{"compound": "Cu2HgSnS4", "space_group": "I-42m", "system": "-2% uniaxial strain along [110]", "method": "HISS", "calculated Eg^dir [eV]": 1.439, "strain energy per atom [meV/atom]": 2.260, "uniaxial normal stress (compression negative) [GPa]": -1.681, "lab value": "unstrained Cu2HgSnS4 (I-42m): band gap = 0.9 eV (powder, diffuse reflectance)"}
{"compound": "ordered InP0.5As0.5", "space_group": "Pmc21", "method": "HSE06", "calculated Eg^dir [eV]": 0.900}
{"compound": "CuInSe3Sr", "space_group": "P21/m", "method": "HSE06", "calculated Eg^dir [eV]": 1.099}
{"compound": "Cd6SSe2Te3", "space_group": "Pmm2", "method": "r2SCAN", "calculated Eg^dir [eV]": 0.916}
{"compound": "Br3F", "space_group": "Cmc21", "system": "pressure: 4 GPa", "method": "HSE06+D3", "calculated Eg^dir [eV]": 2.889}
{"compound": "Cs4CuKO2Te", "space_group": "P4/mmm", "system": "keeping the Cs4KCuO2Se lattice", "method": "DD-r2SCANH", "calculated Eg^dir [eV]": 3.053}
{"compound": "ordered ZnS0.6Se0.4", "space_group": "R3m", "system": "-0.75% strain applied along the [0001] axis", "method": "r2SCANh", "calculated Eg^dir [eV]": 2.698}
{"compound": "ordered InAs0.875Sb0.125", "space_group": "P-4m2", "system": "+2.4% biaxial strain parallel to (001)", "method": "HSE12", "calculated Eg^dir [eV]": 0.273}
{"compound": "CdO3Sn", "space_group": "P21/m", "system": "under uniaxial strain of -2.25% in the [010] direction, other dimensions fixed", "method": "HSE06", "calculated Eg^dir [eV]": 2.490, "lab value": "unstrained CdO3Sn (Pnma): optical gap = 3.0 eV (at an unstated temperature)"}
{"compound": "CuOSeY", "space_group": "P4/nmm", "system": "pressure: 2.5 GPa", "method": "r2SCAN+rVV10", "calculated Eg^dir [eV]": 1.932, "lab value": "CuOSeY (P4/nmm) at ambient pressure: optical gap = 2.58 eV (polycrystal, bulk)"}
{"compound": "As2CuGa3Te2", "space_group": "P-4m2", "system": "+1% biaxial strain parallel to (110), zero out-of-plane strain", "method": "GW (G0W0 from r2SCAN)", "calculated Eg^dir [eV]": 0.558}
{"compound": "Br4Cl2Ge3", "space_group": "P-3m1", "system": "+3.6% biaxial strain parallel to (0001), zero out-of-plane strain", "method": "HSE06", "calculated Eg^dir [eV]": 3.232}
{"compound": "Bi2SSc2Te5", "space_group": "R3m", "method": "HSE06", "calculated Eg^dir [eV]": 1.173, "reciprocal of the direction-averaged inverse hole effective mass [m₀]": 0.522}
{"compound": "HfPb4S12Zr3", "space_group": "Pm", "method": "B1WC", "calculated Eg^dir [eV]": 2.196}
{"compound": "SiAsS3", "space_group": "C2/m", "method": "LDA (VWN)", "calculated Eg^dir [eV]": 1.744}
{"compound": "GaPO4", "space_group": "I-4", "method": "HSE06", "calculated Eg^dir [eV]": 7.011, "lab value": "GaPO4 (P3121): band gap = 7.1 eV"}
{"compound": "N", "space_group": "C2221", "system": "pressure: 2 GPa", "method": "DD-RSH-CAM", "calculated Eg^dir [eV]": 14.53, "lab value": "N2 (Pa-3): optical gap = 8.5 eV (film, 6 K, VUV absorption)"}
{"compound": "O2Se", "space_group": "Pmc21", "system": "-0.75% biaxial strain parallel to (100)", "method": "TASK", "calculated Eg^dir [eV]": 5.021}
{"compound": "Mg5O6Zn", "space_group": "P-3m1", "method": "SCAN", "calculated Eg^dir [eV]": 4.227}
{"compound": "C18H14O2S2", "space_group": "P-1", "system": "pressure: 4 GPa", "method": "HSEsol", "calculated Eg^dir [eV]": 1.437}
{"compound": "Pb3Se2Te3Zn2", "space_group": "Immm", "method": "HSE06", "calculated Eg^dir [eV]": 1.134}
{"compound": "Al2Ga2N3P", "space_group": "Cmm2", "system": "+0.5% biaxial strain parallel to (001)", "method": "HSE06", "calculated Eg^dir [eV]": 0.928}
{"compound": "cubic perovskite CaO3Sn", "method": "WC", "calculated Eg^dir [eV]": 2.748}
{"compound": "KLiCdS2", "space_group": "P2/c", "method": "r2SCAN+rVV10", "calculated Eg^dir [eV]": 2.478}